Calculated properties

LAK gives the lanthanum gallium cobalt oxide La2GaCoO6 in No. 148 a calculated min. direct gap of 1.976 eV.

DFT (PBEsol) gives MgZn4Se2Te3 in R3m (-1% uniaxial strain along [11-20]) a calculated min. direct gap of 0.577 eV.

DFT (PBEsol) predicts that MgPO3 in R-3 has a calculated min. direct gap of 2.868 eV.

DSH predicts that LaCsSeTe in No. 160 has a calculated min. direct gap of 3.452 eV.

HSE12s+SOC predicts that Pb4SnS3Se2 in No. 44 ((100) biaxial strain, ε = -2%) (remark: doubtful: the gap is so narrow that the bands may be crossed or inverted) has a calculated min. direct gap of 0.133 eV.

DFT-LDA gives the (11-20) face of zinc selenide ZnSe in No. 160 (9.9-Å-thick slab) a calculated min. direct gap of 1.720 eV. Measurements on ZnSe (F-43m) find a band gap of 2.7 eV (p-type).

HSEsol gives WMo3Se3Te5 in No. 156 a calculated min. direct gap of 1.176 eV.

GW (G0W0 from HSE06) gives B6P5As in Cm (+2.25% shear strain between [001] and [010]) a calculated min. direct gap of 2.252 eV.

HSE06+D3 predicts that TeAsI in P21/m has a calculated min. direct gap of 1.344 eV.

HSEsol gives the actinium cadmium bismuth oxide AcCd2BiO6 in No. 146 a calculated min. direct gap of 2.311 eV and an orientationally averaged effective hole mass (harmonic average) of 2.635 m_0.

N12-SX gives C14H4S12 in P-1 a calculated min. direct gap of 2.152 eV.

DFT (PBEsol) predicts that the magnesium tantalum oxide Mg2Ta2O7 in No. 12 (under uniaxial strain of -1.5% in the [100] direction) has a calculated min. direct gap of 3.914 eV.

HSE06 hybrid DFT predicts that zircon-type LuVO4 in No. 141 (under uniaxial strain of -1% in the [110] direction) has a calculated min. direct gap of 4.442 eV. As measured, LuVO4 (I41/amd) has an optical gap of 3.76 eV (at an unstated temperature, by optical absorption, on a single crystal).

r2SCAN meta-GGA predicts that Ga3AlN4 in P-43m (+0.8% uniaxial strain along [001]) has a calculated min. direct gap of 2.756 eV. When Ga3AlN4 (alloy, P63mc) is measured, the band gap is 3.95 eV (film, 106 nm, 300 K, spectroscopic ellipsometry).

PBEsol0 predicts that AuInGeSe2S2 in No. 5 (+1.6% uniaxial deformation along [100], cell otherwise fixed) has a calculated min. direct gap of 2.296 eV.

GW (G0W0 from r²SCAN) predicts that MgZn2PBr3 in No. 6 has a calculated min. direct gap of 3.484 eV.

B1WC predicts that Cd5Se4Te in No. 160 has a calculated min. direct gap of 0.802 eV. In the lab, CdSe0.8Te0.2 (alloy, P63mc) shows a band gap of 1.56 eV (film, optical absorption).

HSE06 hybrid DFT predicts that Pb7Se6Te in No. 12 has a calculated min. direct gap of 0.781 eV.

r2SCAN meta-GGA gives Ba2ZnO3 in Pnma (on the lattice of Sr2ZnO3) a calculated min. direct gap of 3.393 eV.

HSE06 hybrid DFT gives CsGaCdCl6 in P312 a calculated min. direct gap of 5.043 eV.

HSE06 hybrid DFT predicts that SrIn2O4 in Pnma has a calculated min. direct gap of 3.548 eV. In the lab, it shows a band gap of 3.67 eV (orthorhombic, powder, diffuse reflectance).

HSE06 hybrid DFT gives MgNa2SnSSe3 in Cm a calculated min. direct gap of 2.182 eV.

r²SCANh gives KCO2H in No. 63 ((100) biaxial strain, ε = -1%) a calculated min. direct gap of 5.816 eV and a median optical transition energy of 14.42 eV.

MVS gives ZrSiN2O in No. 9 a calculated min. direct gap of 4.022 eV.

DD-r²SCANH predicts that Ag3NbSe2Te2 in Cmm2 has a calculated min. direct gap of 2.570 eV.

HSE06 hybrid DFT gives the indium gallium aluminum phosphide InGa2AlP4 in No. 156 a calculated min. direct gap of 1.852 eV.

AM05 gives Ti2PtNiGe2 in R3m (-1% uniaxial strain along [0001]) a calculated min. direct gap of 1.204 eV.

HSE06 hybrid DFT predicts that Mg6HgO7 in R-3m has a calculated min. direct gap of 2.677 eV.

r2SCAN meta-GGA predicts that the yttrium vanadium sulfide YVS4 in No. 88 has a calculated min. direct gap of 0.670 eV.

DFT-LDA predicts that the cesium gold iodide Cs3Au2I in No. 71 (in the unit cell of Cs3Au2Br) has a calculated min. direct gap of 2.337 eV.

GW (G0W0 from PBE) predicts that Ca4AsSbO in I4mm (+1.6% biaxial strain in the (100) plane) has a calculated min. direct gap of 2.405 eV.

HSE03 gives a sheet of TiMo4S8Se2 in Cm (1 layer) (remark: doubtful: the gap is so narrow that the bands may be crossed or inverted) a calculated min. direct gap of 0.191 eV.